First-principles data

RbH2PO2 (Pnma) / r²SCAN+rVV10 / cell volume per atom: 15.2 A^3/atom [measured: volume 16.05 Å³/atom (298 K, diffraction)]
WRu4Al3 (I4/mmm), -1.5% uniaxial strain along [100] / MACE-MPA-0 (machine-learned potential) / cell volume per atom: 13.9 A^3/atom